| Compound | Symmetry | System | Theory | Remark | Result | observed |
|---|---|---|---|---|---|---|
| Ba$_8$PdPt$_3$ | R-3m | - | r2SCAN+rVV10 | - | Pd-site V$_{zz}$ -1.38 ×10²¹ V/m²; quadrupole asymmetry parameter for palladium 0.00; magnitude of the Pd quadrupole coupling constant 22.0 MHz; maximum palladium nuclear quadrupole resonance (NQR) frequency 6.61 MHz | - |
| Sr$_2$AuP | P2$_1$/m | temperature: 300 K | r2SCAN+rVV10 | - | phonon frequency at which cumulative κ$_{lat}$ reaches 50% of the total 31 cm^-1; phonon frequency at which cumulative κ$_{lat}$ reaches 90% of the total 124 cm^-1 | - |
| cubic Co$_2$MnSi(110) on a cubic K$_2$Se(110) substrate | - | - | r2SCAN+rVV10 | - | shortest distance across the interface 2.48 Å; interfacial dipole shift 2.34 eV | - |
| InI$_7$ | P-1 | - | r2SCAN+rVV10 | - | ΔE$_f$ -0.28 eV atom⁻¹ | - |
| monolayer GaTe on VSe2 | - | - | r2SCAN+rVV10 | - | unrelaxed interfacial cleavage energy 0.255 J/m2; sheet-to-surface distance 3.577 Å; contact work function 5.226 eV; change in E$_{vac}$ after adding the 2D layer -0.308 eV | - |
| ZnSn$_2$F$_6$ | P2$_1$/c | - | r²SCAN | - | bulk elastic modulus 11 GPa | - |
| Sn$_3$CdS$_2$Se$_2$ | R-3m | - | B3LYP | - | calculated energy band gap 0.80 eV | - |
| Mg/ZnTe(110) stack | - | - | r²SCAN | - | interface energy -0.41 J/m2 | - |
| Hf$_2$AlC | R3m | - | SevenNet-0 (machine-learned potential) | - | average volume per atom 16.8 Å^3/atom | - |
| brucite-type Cd(OH)$_2$ | - | - | r2SCAN+D4 | - | magnetic moment 0.00 μB per atom | - |
| SrCaSn | Pnma | valence-band holes | r2SCAN with spin–orbit coupling | The undoped crystal's own electrons and holes change the coefficient by 10 μV/K or more up to 10¹⁸ per cm³ at 600 K and up to 10¹⁹ at 900 K, and the second set's often at heavier doping and lower temperature too. Those values, of which some even have their sign reversed, hang on the gap, and on giving electrons and holes the same relaxation time. r2SCAN usually makes a gap too narrow. HSE06 gives these bands a gap of 0.64 eV | thermoelectric power (TEP) at 600 K with doping of 1e+18 per cubic centimetre 458 μV/K; thermoelectric power (TEP) at 600 K with doping of 1e+19 per cubic centimetre 384 μV/K; thermoelectric power (TEP) at 600 K with doping of 1e+20 per cubic centimetre 199 μV/K; thermoelectric power (TEP) at 600 K with doping of 1e+21 per cubic centimetre 76 μV/K | - |
| SrGdCoO$_4$ | I4mm | - | r2SCAN+U | - | number of 2p electrons per oxygen atom in filled states 5.1; mean energy of the filled oxygen 2p states measured from the valence band edge -2.22 eV | - |
| Hf4TaRu5 | P4/mmm | - | r²SCAN | - | Fermi-level DOS including spin-orbit effects 0.39 per eV per atom; binding energy per atom relative to free atoms (SOC included) 6.98 eV atom⁻¹ | - |
| Co2RhCl8 | C2/m | - | r2SCAN+U+rVV10 | - | closest Rh–Cl contact distance 2.31 Å; closest Co–Cl contact distance 2.36 Å | - |
| Mg3PdGa | Pm | - | r²SCAN | - | ħω_p 4.87 eV; RMS Fermi velocity 7.72 ×10⁵ m/s; figure of merit ρ$_{0λ}$ 17.0 ×10⁻¹⁶ Ω m²; lowest plasma frequency ω$_p$ 4.21 eV; maximum plasma frequency 5.61 eV; electrical resistivity times electron mean free path (ρ·λ) for transport along the best axis 14.0 ×10⁻¹⁶ Ω m² | - |
| Mg6InGa6 | Immm | - | r²SCAN | - | product of resistivity and electron mean free path along the least favourable axis 14.2 ×10⁻¹⁶ Ω m² | - |
| Fe$_2$AlB$_2$ MAB phase | - | - | r²SCAN | - | bulk elastic modulus 231 GPa | bulk modulus 162.4 GPa (298 K, mechanical resonance) |
| SrMgF$_4$ | P2$_1$/c | - | HSE06 | - | calculated minimum direct band gap 9.01 eV; calculated E$_g$ (with SOC) 9.00 eV | - |
| h-BN | - | $\mathrm{Be_{B}}$ center | HSE06 | shallow levels aren't counted | highest stable charge state q$_{max}$ 0 e; lower limit of the stable charge-state range -1 e | - |
| pyrochlore Lu$_2$Sn$_2$O$_7$ | - | $\mathrm{V_{O}}$ center, 48f site at (0.41, 0.12, 0.12) | r2SCAN with HSE06 band edges | further charges may be stable | zero-phonon transition energy for hole capture by the q = 0 defect 2.34 eV; structural relaxation energy after a defect of charge 0 captures a hole 1.14 eV; mean phonon energy E$_{ph}$ for capture of a hole by the 0 charge state 45 meV; lower bound on the Huang–Rhys factor S for hole capture in charge state 0 25.6; classical energy barrier for hole capture by multiphonon emission at charge 0 0.32 eV; PL band maximum ħω_max for radiative capture of a VBM hole in charge state 0 1.20 eV | - |
| zinc-blende AlP | F-43m | - | r²SCAN | signs depend on the cell's orientation | piezoelectric coefficient e14 0.00 C/m² | - |
| cubic Laves phase LaIr$_2$ | - | - | PBEsol+D3(BJ) | - | average volume per atom 18.0 Å^3/atom | volume 18.92 Å³/atom (diffraction) |
| CdZn4Se5 | R3m | Se vacancy, site 3a at 0 0 0.64, in the growth that favours it most | r2SCAN with HSE06 band edges | - | midgap formation energy 0.19 eV | - |
| (110) AgCuIn$_2$Te$_4$ surface | I-4 | CuInTe$_2$-terminated, with Te beneath, from the bulk band edges | r2SCAN+rVV10 | - | E$_{vac}$ − E$_{VBM}$ 5.00 eV | - |